crystal & symmetry & case & functional & remark & result & measured \\
\hline
La2CrVO6 & P4/mmm, No. 123 & - & PBE+U & - & electronic density of states near the Fermi level (within about 0.2 eV) 0.040 states/eV per atom; DOS spin polarization near EF 100 %; largest atomic spin magnetic moment 2.784 Bohr magnetons & - \\
TaGe & P63/mmc, No. 194 & - & optB88-vdW & - & electronic density of states near the Fermi level (within about 0.2 eV) 0.904 states/eV per atom; mean magnitude of the group velocity on the Fermi surface 3.732 10⁵ m/s & - \\
AgTiS2 & P-3m1, No. 164 & - & LDA (VWN) & - & electronic density of states near the Fermi level (within about 0.2 eV) 0.629 states/eV per atom; mean magnitude of the group velocity on the Fermi surface 3.312 10⁵ m/s & - \\
NiCu3 & Pmmm & - & PBEsol & - & electronic density of states near the Fermi level (within about 0.2 eV) 0.514 states/eV per atom; mean magnitude of the group velocity on the Fermi surface 4.757 10⁵ m/s; directionally averaged bare plasma frequency 5.992 eV; ρ × λ (directional average) 8.214 10⁻¹⁶ Ω m² & - \\
ScPd2Ga & Fm-3m & - & PBEsol & - & electronic density of states near the Fermi level (within about 0.2 eV) 0.485 states/eV per atom; mean magnitude of the group velocity on the Fermi surface 6.259 10⁵ m/s & - \\
TiMo2Pt & P42/mmc, No. 131 & - & r2SCAN & - & electronic density of states near the Fermi level (within about 0.2 eV) 1.211 states/eV per atom & - \\
TaMoCO & P3m1, No. 156 & in the unit cell of TaMoCN & PBEsol & - & electronic density of states near the Fermi level (within about 0.2 eV) 0.511 states/eV per atom; mean magnitude of the group velocity on the Fermi surface 4.097 10⁵ m/s; Drude ħω_p (c-axis component) 3.220 eV; ρ × λ (directional average) 8.943 10⁻¹⁶ Ω m²; in-plane ρ0 × λ (⊥ c) 7.100 10⁻¹⁶ Ω m²; c-axis resistivity scaling figure of merit (ρ0λ) 18.60 10⁻¹⁶ Ω m² & - \\
Ti & P6/mmm & - & PBEsol & - & electronic density of states near the Fermi level (within about 0.2 eV) 0.948 states/eV per atom; mean magnitude of the group velocity on the Fermi surface 2.320 10⁵ m/s; directionally averaged bare plasma frequency 3.254 eV; in-plane Drude plasma frequency 3.244 eV; Drude ħω_p (c-axis component) 3.272 eV; ρ × λ (directional average) 13.93 10⁻¹⁶ Ω m² & Ti (P63/mmc): plasma energy 2.52 eV (Drude fit by eye to infrared optical constants) \\
CsCl-type RhAl & - & under uniaxial strain of -1.5% in the [111] direction & WC & - & electronic density of states near the Fermi level (within about 0.2 eV) 0.265 states/eV per atom; mean magnitude of the group velocity on the Fermi surface 5.228 10⁵ m/s; energy difference ΔE with respect to the unstrained lattice 2.846 meV per atom; uniaxial tensile stress (negative in compression) -4.824 GPa & - \\
W2RuCu & I4/mmm, No. 139 & - & WC & - & electronic density of states near the Fermi level (within about 0.2 eV) 0.817 states/eV per atom; mean magnitude of the group velocity on the Fermi surface 3.405 10⁵ m/s & - \\
Ge5Sn & I-4m2, No. 119 & - & PBEsol & doubtful & electronic density of states near the Fermi level (within about 0.2 eV) 0.047 states/eV per atom & - \\
Co3Ga & P63/mmc, No. 194 & - & PBE & - & electronic density of states near the Fermi level (within about 0.2 eV) 1.274 states/eV per atom; DOS spin polarization near EF -77.31 %; largest atomic spin magnetic moment 1.339 Bohr magnetons & - \\
Ta2RuCu & P4mm & - & PBEsol & - & electronic density of states near the Fermi level (within about 0.2 eV) 0.485 states/eV per atom; mean magnitude of the group velocity on the Fermi surface 3.944 10⁵ m/s; VRH shear modulus G 92.01 GPa; Young's modulus E in the Hill approximation 244.3 GPa; stiffness matrix element C11 314.6 GPa; stiffness matrix element C12 202.5 GPa & - \\
ordered HgS0.5Te0.5 & P4/mmm, No. 123 & - & SCAN & - & electronic density of states near the Fermi level (within about 0.2 eV) 0.435 states/eV per atom; mean magnitude of the group velocity on the Fermi surface 7.330 10⁵ m/s & - \\
PdTe2 & P-3m1 & at 2 GPa & PBE & - & electronic density of states near the Fermi level (within about 0.2 eV) 0.498 states/eV per atom; mean magnitude of the group velocity on the Fermi surface 6.551 10⁵ m/s & - \\
LaRu2P2 & I4/mmm, No. 139 & in the unit cell of LaRu2Si2 & r2SCAN & - & electronic density of states near the Fermi level (within about 0.2 eV) 0.421 states/eV per atom; directionally averaged bare plasma frequency 3.698 eV; in-plane Drude plasma frequency 2.928 eV; Drude ħω_p (c-axis component) 4.886 eV; ρ × λ (directional average) 19.62 10⁻¹⁶ Ω m²; in-plane ρ0 × λ (⊥ c) 29.23 10⁻¹⁶ Ω m² & - \\
WSiC2 & P3m1, No. 156 & - & PBEsol & - & electronic density of states near the Fermi level (within about 0.2 eV) 0.266 states/eV per atom; mean magnitude of the group velocity on the Fermi surface 4.627 10⁵ m/s; VRH shear modulus G 110.9 GPa; Young's modulus E in the Hill approximation 287.4 GPa; stiffness matrix element C11 412.7 GPa; stiffness matrix element C12 137.5 GPa & - \\
Heusler ScPd2Al & - & in the unit cell of ScPd2Ga & PBEsol & - & electronic density of states near the Fermi level (within about 0.2 eV) 0.474 states/eV per atom; mean magnitude of the group velocity on the Fermi surface 6.341 10⁵ m/s & - \\
TiPd2Al & Fm-3m, No. 225 & in the unit cell of ZrPd2Al & LDA & - & electronic density of states near the Fermi level (within about 0.2 eV) 0.895 states/eV per atom; mean magnitude of the group velocity on the Fermi surface 2.927 10⁵ m/s & - \\
delta′-NbN & P63/mmc, No. 194 & +2.4% equibiaxial strain in (0001) & PBEsol & - & electronic density of states near the Fermi level (within about 0.2 eV) 0.244 states/eV per atom; mean magnitude of the group velocity on the Fermi surface 4.833 10⁵ m/s; directionally averaged bare plasma frequency 3.780 eV; in-plane Drude plasma frequency 3.527 eV; Drude ħω_p (c-axis component) 4.240 eV; ρ × λ (directional average) 17.69 10⁻¹⁶ Ω m² & NbN (Fm-3m): plasma energy 7.17 eV (film, 295 K, Drude-Lorentz fit to published optical spectra), plasma energy 8.89 eV (film, Drude-Lorentz fit to a published dielectric function), plasma energy 10.6 eV (film, ellipsometry) \\
WRe & Pm-3m, No. 221 & - & LDA & - & electronic density of states near the Fermi level (within about 0.2 eV) 0.864 states/eV per atom & - \\
Ti3Ta3Al2 & R32, No. 155 & - & r2SCAN & - & electronic density of states near the Fermi level (within about 0.2 eV) 1.331 states/eV per atom; VRH shear modulus G 52.71 GPa; Young's modulus E in the Hill approximation 141.2 GPa; stiffness matrix element C11 215.9 GPa; stiffness matrix element C12 110.6 GPa; stiffness matrix element C13 119.9 GPa & - \\
rock-salt TiC & - & - & vdW-DF-cx & - & electronic density of states near the Fermi level (within about 0.2 eV) 0.149 states/eV per atom; directionally averaged bare plasma frequency 3.595 eV; ρ × λ (directional average) 23.54 10⁻¹⁶ Ω m² & - \\
MoAlN2 & P3m1, No. 156 & - & LDA & - & electronic density of states near the Fermi level (within about 0.2 eV) 0.749 states/eV per atom; mean magnitude of the group velocity on the Fermi surface 2.328 10⁵ m/s & - \\
TiGe & P-3m1, No. 164 & - & PBEsol & - & electronic density of states near the Fermi level (within about 0.2 eV) 1.170 states/eV per atom; mean magnitude of the group velocity on the Fermi surface 3.261 10⁵ m/s; directionally averaged bare plasma frequency 5.166 eV; in-plane Drude plasma frequency 5.866 eV; Drude ħω_p (c-axis component) 3.354 eV; ρ × λ (directional average) 7.708 10⁻¹⁶ Ω m² & - \\
TaMoN2 & P-3m1, No. 164 & - & r2SCAN & - & electronic density of states near the Fermi level (within about 0.2 eV) 0.397 states/eV per atom & - \\
Ta2B & P-3m1, No. 164 & in the unit cell of Ta2C & PBE & - & electronic density of states near the Fermi level (within about 0.2 eV) 0.663 states/eV per atom; mean magnitude of the group velocity on the Fermi surface 4.171 10⁵ m/s & - \\
ordered W0.5Mo0.5 & P4/nmm, No. 129 & - & LDA & - & electronic density of states near the Fermi level (within about 0.2 eV) 0.521 states/eV per atom; mean magnitude of the group velocity on the Fermi surface 5.213 10⁵ m/s & - \\
Fe3Sn & P63/mmc, No. 194 & FM ordering & LDA & - & electronic density of states near the Fermi level (within about 0.2 eV) 0.706 states/eV per atom; DOS spin polarization near EF -15.63 %; largest atomic spin magnetic moment 2.207 Bohr magnetons & Fe3Sn (P63/mmc): ordered moment 2.27 μB (single crystal, for Fe, 2 K, SQUID saturation magnetisation per Fe) \\
RuIrSi2 & P4/mmm, No. 123 & in the unit cell of RuCoSi2 & LDA & - & electronic density of states near the Fermi level (within about 0.2 eV) 0.607 states/eV per atom; mean magnitude of the group velocity on the Fermi surface 3.703 10⁵ m/s & - \\
NiCuSn2 & P-3m1 & on the lattice of AuCuSn2 & PBEsol & - & electronic density of states near the Fermi level (within about 0.2 eV) 0.520 states/eV per atom; mean magnitude of the group velocity on the Fermi surface 7.034 10⁵ m/s & - \\
TaSi3C4 & P3m1 & - & LDA & - & electronic density of states near the Fermi level (within about 0.2 eV) 0.297 states/eV per atom & - \\